At the a learned potential, harmonic, on a structure that the potential relaxed and DFT didn't level, zircon-type YPO4 (element: Y) shows a ratio of the lowest phonon gap's upper edge to its lower (1 if there is no gap) by a learned potential of 1.11, a zero-point energy by a learned potential of 92.4 meV per atom, a vibrational entropy at 298 K by a learned potential of 90.6 J/(mol K), a mean frequency of Y's vibrations by a learned potential of 208 cm⁻¹ and a root-mean-square displacement of Y along one axis at 298 K by a learned potential of 0.061 Å. As measured, it has a standard entropy of 93.84 J/(mol K) (298.15 K, experimental value quoted from Gavrichev et al. 2010).
At the PET-OMAD-S (machine-learned potential) level, Be (P6_3/mmc) shows a mean linear thermal expansion coefficient at 300 K of 12.78 10⁻⁶/K, a mean Grüneisen parameter at 300 K of 1.376, a heat capacity at constant pressure at 300 K of 15.92 J/(mol K) and an entropy at 298.15 K of 8.971 J/(mol K). Experimentally, it has a linear thermal expansion coefficient of 11.5 10⁻⁶/K (hcp, 293 K), a Grüneisen parameter of 1.16, a heat capacity of 16.45 J/(mol K) (hexagonal, 298 K) and a standard entropy of 2.28 cal/(mol K).
According to r²SCAN, quasi-harmonic to first order, at constant pressure, with the electrons' part, if any, LiNi2Ga3 (P-3m1) has a heat capacity at constant pressure at 300 K by r2SCAN of 142.8 J/(mol K).
At the PBEsol, quasi-harmonic to first order, at constant pressure level, TbPO4 (I41/amd) shows a heat capacity at constant pressure at 300 K by PBEsol of 101.4 J/(mol K). Experimentally, it has a heat capacity of 105.3 J/(mol K) (298.15 K, fit to adiabatic calorimetry).
At the a learned potential, harmonic, at constant volume, on a structure that the potential relaxed and DFT didn't level, CaAl2O4 (P2_1/c) shows a harmonic heat capacity at 298 K by a learned potential of 119.0 J/(mol K). Experiment gives it a heat capacity of 120.6 J/(mol K) (298 K).
At the DFT-PBEsol level, NiAs-type PtSn (P6_3/mmc) (P = 6 GPa) shows a lowest optical phonon at the zone centre (negative if imaginary) of 86.43 cm⁻¹, a mean linear thermal expansion coefficient at 300 K of 7.274 10⁻⁶/K, a thermal expansion coefficient across the c axis at 300 K of 7.695 10⁻⁶/K, a thermal expansion coefficient along the c axis at 300 K of 6.431 10⁻⁶/K, a mean Grüneisen parameter at 300 K of 1.846 and a heat capacity at constant pressure at 300 K of 49.22 J/(mol K). When PtSn (P63/mmc) at ambient pressure is measured, the heat capacity is 50.2 J/(mol K) (298.15 K).
According to PET-OMAD-S (machine-learned potential), Al2NP (P-4m2) has a lowest optical phonon at the zone centre (negative if imaginary) of 211.6 cm⁻¹, a mean linear thermal expansion coefficient at 300 K of 5.713 10⁻⁶/K, a mean Grüneisen parameter at 300 K of 0.995, a heat capacity at constant pressure at 300 K of 75.76 J/(mol K) and an entropy at 298.15 K of 66.24 J/(mol K).
According to a learned potential, harmonic, on a structure that the potential relaxed and DFT didn't, GdScWO6 (P321) has a ratio of the lowest phonon gap's upper edge to its lower (1 if there is no gap) by a learned potential of 1.06, a zero-point energy by a learned potential of 67.8 meV per atom and a vibrational entropy at 298 K by a learned potential of 182.7 J/(mol K).
At the PET-OMAD-S (machine-learned potential) level, Sr2MoWO8 (I-4) shows a mean linear thermal expansion coefficient at 300 K of 12.02 10⁻⁶/K, a mean Grüneisen parameter at 300 K of 1.115, a heat capacity at constant pressure at 300 K of 234.2 J/(mol K) and an entropy at 298.15 K of 282.1 J/(mol K).
According to PET-OMAD-S (machine-learned potential), CaGaSnH (P3m1) has a mean linear thermal expansion coefficient at 300 K of 16.13 10⁻⁶/K, a mean Grüneisen parameter at 300 K of 1.176, a heat capacity at constant pressure at 300 K of 83.00 J/(mol K) and an entropy at 298.15 K of 124.04 J/(mol K).
According to DFT (LDA), rock-salt CaTe (Fm-3m) has a mean linear thermal expansion coefficient at 300 K of 14.55 10⁻⁶/K, a mean Grüneisen parameter at 300 K of 1.464, a heat capacity at constant pressure at 300 K of 49.00 J/(mol K) and an entropy at 298.15 K of 78.88 J/(mol K). Measurements on CaTe (Fm-3m) find a standard entropy of 80.8 J/(mol K) (B1, 298.15 K).
According to PBEsol, quasi-harmonic to first order, at constant pressure, ZrRuSb (F-43m) has a heat capacity at constant pressure at 300 K by PBEsol of 75.3 J/(mol K).